Simulation summary

chalcopyrite CdSnAs2 (space group I-42d) by r²SCAN+rVV10 => C$_V$ at 50 K 38.8 J/(mol K), C$_V$ at 100 K 69.2 J/(mol K), C$_V$ at 200 K 90.0 J/(mol K), C$_V$ at 298 K 95.2 J/(mol K), C$_V$ at 600 K 98.4 J/(mol K), C$_V$ at 1000 K 99.2 J/(mol K); vs experimental value: heat capacity 97.6 J/(mol K)
Li3Ni2SbO6 (space group C2/m) by r²SCAN+U => C$_V$ at 50 K 19 J/(mol K), C$_V$ at 100 K 77 J/(mol K), C$_V$ at 200 K 179 J/(mol K), C$_V$ at 298 K 230 J/(mol K), C$_V$ at 600 K 280 J/(mol K), C$_V$ at 1000 K 292 J/(mol K)
YAgTeSe (space group P21) by r²SCAN+rVV10 => C$_V$ at 50 K 49.2 J/(mol K), C$_V$ at 100 K 79.6 J/(mol K), C$_V$ at 200 K 94.0 J/(mol K), C$_V$ at 298 K 97.2 J/(mol K), C$_V$ at 600 K 99.2 J/(mol K), C$_V$ at 1000 K 99.6 J/(mol K)
NaH (space group Fm-3m) by DFT-r2SCAN => C$_V$ at 50 K 6.6 J/(mol K), C$_V$ at 100 K 16.8 J/(mol K), C$_V$ at 200 K 26.2 J/(mol K), C$_V$ at 298 K 33.4 J/(mol K), C$_V$ at 600 K 44.0 J/(mol K), C$_V$ at 1000 K 47.6 J/(mol K); vs experimental value: heat capacity 36.4 J/(mol K) (298.15 K, evaluated compilation)
orthorhombic lutetium chromite (LuCrO3) by r²SCAN+U => C$_V$ at 50 K 13.5 J/(mol K), C$_V$ at 100 K 35.0 J/(mol K), C$_V$ at 200 K 73.0 J/(mol K), C$_V$ at 298 K 94.0 J/(mol K), C$_V$ at 600 K 115.5 J/(mol K), C$_V$ at 1000 K 121.0 J/(mol K)
FeB2 (space group Pnma) by DFT-r2SCAN => C$_V$ at 50 K 0.9 J/(mol K), C$_V$ at 100 K 8.1 J/(mol K), C$_V$ at 200 K 31.2 J/(mol K), C$_V$ at 298 K 47.1 J/(mol K), C$_V$ at 600 K 65.7 J/(mol K), C$_V$ at 1000 K 71.4 J/(mol K)
NaErS$_2$ (space group R$\bar{3}$m) by DFT-r2SCAN => C$_V$ at 50 K 24.4 J/(mol K), C$_V$ at 100 K 58.8 J/(mol K), C$_V$ at 200 K 85.6 J/(mol K), C$_V$ at 298 K 92.8 J/(mol K), C$_V$ at 600 K 98.0 J/(mol K), C$_V$ at 1000 K 99.2 J/(mol K)
copper aluminate (CuAl2O4) (space group I4$_1$/amd) by DFT-r2SCAN => C$_V$ at 50 K 10.5 J/(mol K), C$_V$ at 100 K 32.9 J/(mol K), C$_V$ at 200 K 86.1 J/(mol K), C$_V$ at 298 K 120.4 J/(mol K), C$_V$ at 600 K 157.5 J/(mol K), C$_V$ at 1000 K 168.0 J/(mol K); vs experimental value: CuAl2O4 (Fd-3m): heat capacity 127.09 J/(mol K) (298 K)
ZnCoCr$_4$O$_8$ (space group F$\bar{4}$3m) by r²SCAN+U => C$_V$ at 50 K 20 J/(mol K), C$_V$ at 100 K 74 J/(mol K), C$_V$ at 200 K 186 J/(mol K), C$_V$ at 298 K 252 J/(mol K), C$_V$ at 600 K 319 J/(mol K), C$_V$ at 1000 K 337 J/(mol K)
CaAsP (space group Pm) by DFT-r2SCAN => C$_V$ at 50 K 18.0 J/(mol K), C$_V$ at 100 K 43.2 J/(mol K), C$_V$ at 200 K 63.3 J/(mol K), C$_V$ at 298 K 69.3 J/(mol K), C$_V$ at 600 K 73.2 J/(mol K), C$_V$ at 1000 K 74.4 J/(mol K)
SrCo2Fe(PO4)3 (space group Imma) by r²SCAN+U => C$_V$ at 50 K 42 J/(mol K), C$_V$ at 100 K 129 J/(mol K), C$_V$ at 200 K 249 J/(mol K), C$_V$ at 298 K 319 J/(mol K), C$_V$ at 600 K 414 J/(mol K), C$_V$ at 1000 K 450 J/(mol K)
Gd$_3$AlVS$_7$ (space group P6$_3$) by DFT-r2SCAN => C$_V$ at 50 K 66 J/(mol K), C$_V$ at 100 K 155 J/(mol K), C$_V$ at 200 K 241 J/(mol K), C$_V$ at 298 K 270 J/(mol K), C$_V$ at 600 K 292 J/(mol K), C$_V$ at 1000 K 296 J/(mol K)
LiLa(CN$_2$)$_2$ (space group P2$_1$/m) by DFT-r2SCAN => C$_V$ at 50 K 19.2 J/(mol K), C$_V$ at 100 K 58.4 J/(mol K), C$_V$ at 200 K 108.0 J/(mol K), C$_V$ at 298 K 132.8 J/(mol K), C$_V$ at 600 K 166.4 J/(mol K), C$_V$ at 1000 K 183.2 J/(mol K)
CsSr$_2$Cl$_5$ (space group Immm) by r²SCAN+rVV10 => C$_V$ at 50 K 84.8 J/(mol K), C$_V$ at 100 K 148.8 J/(mol K), C$_V$ at 200 K 184.0 J/(mol K), C$_V$ at 298 K 192.0 J/(mol K), C$_V$ at 600 K 197.6 J/(mol K), C$_V$ at 1000 K 199.2 J/(mol K)
cobalt pyroborate (Co2B2O5) (space group P$\bar{1}$) by r²SCAN+U => C$_V$ at 50 K 17.1 J/(mol K), C$_V$ at 100 K 56.7 J/(mol K), C$_V$ at 200 K 110.7 J/(mol K), C$_V$ at 298 K 142.2 J/(mol K), C$_V$ at 600 K 189.9 J/(mol K), C$_V$ at 1000 K 209.7 J/(mol K)
zirconium silicon sulfide (ZrSiS) (space group P4/nmm) by DFT-r2SCAN => C$_V$ at 50 K 6.6 J/(mol K), C$_V$ at 100 K 29.1 J/(mol K), C$_V$ at 200 K 56.4 J/(mol K), C$_V$ at 298 K 65.4 J/(mol K), C$_V$ at 600 K 72.3 J/(mol K), C$_V$ at 1000 K 73.8 J/(mol K)
ZnWN$_2$ (space group P6$_3$/mmc) by DFT-r2SCAN => C$_V$ at 50 K 11.2 J/(mol K), C$_V$ at 100 K 32.0 J/(mol K), C$_V$ at 200 K 58.4 J/(mol K), C$_V$ at 298 K 74.8 J/(mol K), C$_V$ at 600 K 92.0 J/(mol K), C$_V$ at 1000 K 96.8 J/(mol K)
Fe$_6$GeSi (space group P4/mmm) by DFT-r2SCAN => C$_V$ at 50 K 34.4 J/(mol K), C$_V$ at 100 K 99.2 J/(mol K), C$_V$ at 200 K 161.6 J/(mol K), C$_V$ at 298 K 180.8 J/(mol K), C$_V$ at 600 K 194.4 J/(mol K), C$_V$ at 1000 K 197.6 J/(mol K)
SrAl$_4$S$_7$ (space group Pmn2$_1$) by DFT-r2SCAN => C$_V$ at 50 K 62 J/(mol K), C$_V$ at 100 K 133 J/(mol K), C$_V$ at 200 K 217 J/(mol K), C$_V$ at 298 K 254 J/(mol K), C$_V$ at 600 K 287 J/(mol K), C$_V$ at 1000 K 294 J/(mol K)
La$_2$TeF$_4$ (space group R$\bar{3}$m) by DFT-r2SCAN => C$_V$ at 50 K 45.5 J/(mol K), C$_V$ at 100 K 98.0 J/(mol K), C$_V$ at 200 K 144.9 J/(mol K), C$_V$ at 298 K 159.6 J/(mol K), C$_V$ at 600 K 170.8 J/(mol K), C$_V$ at 1000 K 172.9 J/(mol K)
terbium vanadate (TbVO4) (space group I4$_1$/amd) by DFT-r2SCAN => C$_V$ at 50 K 18.6 J/(mol K), C$_V$ at 100 K 51.6 J/(mol K), C$_V$ at 200 K 90.6 J/(mol K), C$_V$ at 298 K 111.0 J/(mol K), C$_V$ at 600 K 136.2 J/(mol K), C$_V$ at 1000 K 144.0 J/(mol K)
ThRu$_2$Si$_2$ (space group I4/mmm) by DFT-r2SCAN => C$_V$ at 50 K 28.0 J/(mol K), C$_V$ at 100 K 61.5 J/(mol K), C$_V$ at 200 K 97.5 J/(mol K), C$_V$ at 298 K 110.5 J/(mol K), C$_V$ at 600 K 121.0 J/(mol K), C$_V$ at 1000 K 123.5 J/(mol K)
MnScO3 (space group P63cm) by r²SCAN+U => C$_V$ at 50 K 7.5 J/(mol K), C$_V$ at 100 K 30.0 J/(mol K), C$_V$ at 200 K 71.5 J/(mol K), C$_V$ at 298 K 94.0 J/(mol K), C$_V$ at 600 K 115.5 J/(mol K), C$_V$ at 1000 K 121.0 J/(mol K)
Rb$_2$Hg$_3$Se$_4$ (space group Ibam) by r²SCAN+rVV10 => C$_V$ at 50 K 141.3 J/(mol K), C$_V$ at 100 K 189.0 J/(mol K), C$_V$ at 200 K 213.3 J/(mol K), C$_V$ at 298 K 219.6 J/(mol K), C$_V$ at 600 K 223.2 J/(mol K), C$_V$ at 1000 K 224.1 J/(mol K)
HfTi$_2$Pt$_4$Sb$_4$ (space group I$\bar{4}$2m) by DFT-r2SCAN => C$_V$ at 50 K 89 J/(mol K), C$_V$ at 100 K 185 J/(mol K), C$_V$ at 200 K 245 J/(mol K), C$_V$ at 298 K 261 J/(mol K), C$_V$ at 600 K 271 J/(mol K), C$_V$ at 1000 K 273 J/(mol K)
IrTe6Br3 (space group R-3c) by r²SCAN+rVV10 => C$_V$ at 50 K 120 J/(mol K), C$_V$ at 100 K 198 J/(mol K), C$_V$ at 200 K 234 J/(mol K), C$_V$ at 298 K 242 J/(mol K), C$_V$ at 600 K 248 J/(mol K), C$_V$ at 1000 K 249 J/(mol K)
Mo2Si4O7(PO4)4 (space group P-1) by r²SCAN+U => C$_V$ at 50 K 79 J/(mol K), C$_V$ at 100 K 201 J/(mol K), C$_V$ at 200 K 389 J/(mol K), C$_V$ at 298 K 508 J/(mol K), C$_V$ at 600 K 693 J/(mol K), C$_V$ at 1000 K 769 J/(mol K)
LiNO2·H2O (space group No. 14) by r²SCAN+rVV10 => C$_V$ at 50 K 19.6 J/(mol K), C$_V$ at 100 K 47.6 J/(mol K), C$_V$ at 200 K 79.8 J/(mol K), C$_V$ at 298 K 98.7 J/(mol K), C$_V$ at 600 K 130.9 J/(mol K), C$_V$ at 1000 K 149.1 J/(mol K)
Ba$_7$Br$_2$Cl$_{12}$ (space group P$\bar{6}$) by r²SCAN+rVV10 => C$_V$ at 50 K 235 J/(mol K), C$_V$ at 100 K 399 J/(mol K), C$_V$ at 200 K 485 J/(mol K), C$_V$ at 298 K 506 J/(mol K), C$_V$ at 600 K 519 J/(mol K), C$_V$ at 1000 K 523 J/(mol K)
strontium hexaboride (SrB6) (space group Pm$\bar{3}$m) by DFT-r2SCAN => C$_V$ at 50 K 11.2 J/(mol K), C$_V$ at 100 K 28.0 J/(mol K), C$_V$ at 200 K 62.3 J/(mol K), C$_V$ at 298 K 92.4 J/(mol K), C$_V$ at 600 K 142.1 J/(mol K), C$_V$ at 1000 K 161.0 J/(mol K)
Mn$_2$ZrSnO$_6$ (space group R3) by r²SCAN+U => C$_V$ at 50 K 26 J/(mol K), C$_V$ at 100 K 83 J/(mol K), C$_V$ at 200 K 160 J/(mol K), C$_V$ at 298 K 198 J/(mol K), C$_V$ at 600 K 234 J/(mol K), C$_V$ at 1000 K 244 J/(mol K)
TaO$_2$I (space group Cmcm) by r²SCAN+rVV10 => C$_V$ at 50 K 23.6 J/(mol K), C$_V$ at 100 K 46.8 J/(mol K), C$_V$ at 200 K 70.0 J/(mol K), C$_V$ at 298 K 81.6 J/(mol K), C$_V$ at 600 K 93.6 J/(mol K), C$_V$ at 1000 K 97.6 J/(mol K)